Crystal & Space group & Case & expt. & Method & Remark & Result \\
\hline
Zn$_5$Cu$_5$Ca$_2$ & Pmmm & - & - & DFT (r2SCAN) & - & reflection dip wavelength λ$_{dip}$ 400 nm; reflectivity at the dip wavelength 38 % \\
AlZn$_2$CuTe$_4$ & I$\bar{4}$2m & - & - & DFT (PBEsol) & - & heat of formation -0.35 eV per atom \\
HfZn2Ga & P4/mmm & - & - & DFT (r2SCAN) & - & shear modulus 77.3 GPa; Young's modulus 190 GPa; Poisson's ratio σ 0.23; volumetric mass density 9.84 g/cm^3; bulk modulus of elasticity 117 GPa; universal anisotropy factor A$_U$ 0.10 \\
PtNi$_3$La$_2$Sb$_4$ & P$\bar{4}$m2 & - & - & DFT (r2SCAN) & - & mean atoms-in-molecules (AIM) basin volume for La 22.2 Å³; mean atoms-in-molecules (AIM) basin volume for Ni 15.4 Å³; mean atoms-in-molecules (AIM) basin volume for Pt 23.1 Å³; mean atoms-in-molecules (AIM) basin volume for Sb 23.9 Å³ \\
Ca$_2$BaAs$_2$ & P$\bar{3}$m1 & at a temperature of 300 K & - & r2SCAN+rVV10 & - & frequency ω at which the normalized cumulative κ$_L$ reaches 50% 49 1/cm; frequency ω at which the normalized cumulative κ$_L$ reaches 90% 112 1/cm \\
AlZr$_2$N MAX phase (20$\bar{2}$1) surface & - & - & - & DFT (r2SCAN) & - & surface energy 1.73 J/m² \\
SrNi$_2$P$_2$O$_8$ & R$\bar{3}$ & - & - & r2SCAN+U shifted to the HSE06 gap & - & energy at which direct absorption first reaches 1 per micrometre 5.62 eV; calculated absorption edge offset above E$_g$ 0.00 eV; energy at which direct absorption first reaches 10 per micrometre 5.75 eV; absorption coefficient at 589 nm from direct transitions 0.00 per μm; theoretical maximum power conversion efficiency of a 0.5 μm thick solar cell from direct absorption 0.0 % \\
La2CoSi & R3m & - & - & hybrid DFT (HSE06) & - & lowest q = 0 optical phonon frequency ν$_{opt}$ (minus sign if imaginary) 76.12 1/cm \\
Al$_3$Ni & C2/m & uniaxially strained by -1% along [100] & - & hybrid DFT (HSE06) & doubtful: it relaxed to a cell whose proportions differ from the given one's by over 8%; without LO-TO splitting & highest phonon wavenumber at q = 0 (without LO–TO splitting) 430 1/cm \\
BiSbTe$_3$ (10$\bar{1}$) surface & P2$_1$/m & terminated by Te over Te and Sb, from the bulk band edges & - & hybrid DFT (HSE06) & - & E$_{vac}$ − E$_{CBM}$ 4.33 eV \\
ScGaRb$_2$O$_4$ & P2/m & - & - & MACE-MPA-0 (machine-learned potential) & - & lowest q = 0 optical phonon frequency ν$_{opt}$ (minus sign if imaginary) 76.21 1/cm \\
In$_2$Se$_5$ & C2/m & - & - & r2SCAN+rVV10 & - & density of states effective mass of holes 1.7 m0; valence-band effective DOS at 300 K 5.8e+19 cm⁻³; ΔE(VB1–VB2) 0.44 eV \\
Sc4AsS3 & I4/mmm & (101) surface, ending in half a plane of ScS over ScS and ScAs & - & DFT (r2SCAN) & - & Sc surface-atom displacement along the outward normal, referenced to the slab center -0.23 angstrom; S surface-atom displacement along the outward normal, referenced to the slab center 0.10 angstrom \\
CuAuPtHf & I$\bar{4}$m2 & - & - & PET-MAD-S 1.6 (machine-learned potential) & - & lowest q = 0 optical phonon frequency ν$_{opt}$ (minus sign if imaginary) 98.32 1/cm \\
SnIn$_2$S & I$\bar{4}$2d & free holes & - & HSE06 + SOC & - & maximum power factor divided by relaxation time at 300 K 10 ×10¹⁰ W/(m K² s); maximum power factor divided by relaxation time at 600 K 30 ×10¹⁰ W/(m K² s); maximum power factor divided by relaxation time at 900 K 48 ×10¹⁰ W/(m K² s) \\
Ba3AlSb3 & Cmce & - & - & r2SCAN+rVV10 & - & stiffness matrix element C$_{44}$ 15.2 GPa; stiffness matrix element C$_{55}$ 11.5 GPa; stiffness matrix element C$_{66}$ 14.8 GPa \\
Zn$_2$Rh$_2$SrB & P4/mmm & - & - & DFT (r2SCAN) & - & plasma frequency 3.92 eV; r.m.s. Fermi speed 4.44 ×10⁵ m/s; ρλ 16.4 ×10⁻¹⁶ Ω m²; lowest free-carrier plasma energy 3.84 eV; ω$_p$,max 4.07 eV; ρλ along the most favorable axis 16.3 ×10⁻¹⁶ Ω m² \\
amorphous (ZrO$_2$)$_{0.81}$(BaO)$_{0.19}$ & - & - & - & r2SCAN+rVV10 & a learned potential made the glass; this method failed its lab check; its conductivities tend to be low & κ$_{AF}$(100 K) 0.412 W/(m·K); κ$_{AF}$(150 K) 0.571 W/(m·K); κ$_{AF}$(200 K) 0.683 W/(m·K); κ$_{AF}$(250 K) 0.760 W/(m·K); κ$_{AF}$(400 K) 0.878 W/(m·K); κ$_{AF}$(500 K) 0.913 W/(m·K) \\
C$_4$H$_{20}$B$_4$Cl$_2$N$_2$O$_6$ & P$\bar{1}$ & - & - & DFT (LDA) & - & calculated minimum direct energy gap 3.747 eV \\
Cr$_5$CsSe$_8$ & C2/m & - & - & DFT (r2SCAN) & - & stiffness matrix element C$_{11}$ 96.2 GPa; stiffness matrix element C$_{12}$ 29.5 GPa; stiffness matrix element C$_{13}$ 29.3 GPa; stiffness matrix element C$_{22}$ 120 GPa; stiffness matrix element C$_{23}$ 30.7 GPa; stiffness matrix element C$_{33}$ 90.2 GPa \\
MoNb$_2$Te$_2$Se$_4$ & R3m & - & - & r2SCAN+rVV10 & - & calculated band gap with SOC 0.00 eV \\
Pd$_2$La$_2$Si & Immm & - & - & DFT (PBEsol) & without LO-TO splitting & highest phonon wavenumber at q = 0 (without LO–TO splitting) 253 1/cm \\
Nb$_5$BaO$_8$ & P4/m & +1.5% equibiaxial strain in (001) & - & PET-OMAD-S (machine-learned potential) & - & average volume per atom 13.0 Å³ per atom \\
Ru$_2$Ni$_7$La$_3$ & R$\bar{3}$m & - & - & DFT (r2SCAN) & - & Young's modulus 118 GPa; Poisson's ratio σ 0.35; volumetric mass density 9.15 g/cm^3; bulk modulus of elasticity 131 GPa; K/μ 2.99 \\
In$_4$Rh$_2$Ba$_3$ & C2/m & - & - & DFT (r2SCAN) & - & bulk modulus B$_0$ 38 GPa \\
PuK$_3$Si$_2$O$_7$ & Cmcm & - & - & DFT (r2SCAN) & - & average volume per atom 16.2 Å³ per atom \\
orthorhombic inverse perovskite Ca$_3$SiO & Pnma & - & - & DFT (r2SCAN) & - & heat of formation -1.65 eV per atom \\
NaPbTlBr6 & P312 & - & - & DFT (r2SCAN) & - & calculated band-gap energy 1.24 eV \\
antifluorite K2O & Fm-3m & - & volume 22.22 Å³/atom (diffraction) & vdW-DF-cx & - & average volume per atom 21.5 Å³ per atom \\
USeBr & P$\bar{1}$ & - & - & r2SCAN+rVV10 & - & distance to the convex hull 50 meV/atom; cohesive energy per atom 5.05 eV per atom; volumetric mass density 7.24 g/cm^3; ΔH$_f$ (incl. SOC) -1.602 eV per atom \\
PtCdSbO$_6$ & P$\bar{3}$1c & - & - & DFT (r2SCAN) & - & electric field gradient V$_{zz}$ at O -10.6 ×10²¹ V/m²; EFG asymmetry parameter η at the O site 0.66; modulus of the oxygen nuclear quadrupole coupling e²Qq/h 6.57 MHz; highest O NQR frequency 1.84 MHz \\
PbTlF$_3$ & Pnma & - & - & an optimally tuned hybrid with spin-orbit coupling & - & calculated band-gap energy 4.61 eV \\